Simulation summary

formula  space group  case  functional  remark  theoretical band-gap energy [eV]  observed
LiCuRhF6  C2/c, no. 15  -  DFT-r2SCAN  -  0.78  -
LaScAu2O6  P2/m  -  AM05  -  0.00  -
Hf2Co2Sn  Cmmm, no. 65  -  DFT-r2SCAN  -  0.00  -
C4Te6  P2_1/c, no. 14  -  DD-RSH-CAM+SOC  -  0.94  -
CsCl-type LaCd  Pm-3m, no. 221  -  DFT-r2SCAN  -  0.00  -
B2 TlCl  -  geometry from r2SCAN plus rVV10 nonlocal correlation  an optimally tuned hybrid with spin-orbit coupling  -  2.85  band gap = 3.2 eV (single crystal, luminescence excitation spectra)
wolframite InTaO4  P2/c, no. 13  +1% [010] uniaxial strain  DFT-PBEsol  -  3.64  -
rutile SnO2  -  -  DFT-r2SCAN  -  1.77  band gap = 3.6 eV (tetragonal)
Na2HgSnSe4  I-4  -  DFT-HSE06  -  1.93  -
Ba2LaTaO6  R-3, no. 148  under uniaxial strain of +1.5% in the [1-100] direction, other dimensions fixed  DFT-PBEsol  doubtful: the cells may differ in a second way, such as a distortion that only some of them made, so their differences needn't come from the stated change  3.56  -
Hf2NbSb  Ama2, no. 40  -  DFT-PBEsol  -  0.00  -
ordered Si0.5Sn0.5  I2_12_12_1, no. 24  -  DFT-HSE06  -  0.76  -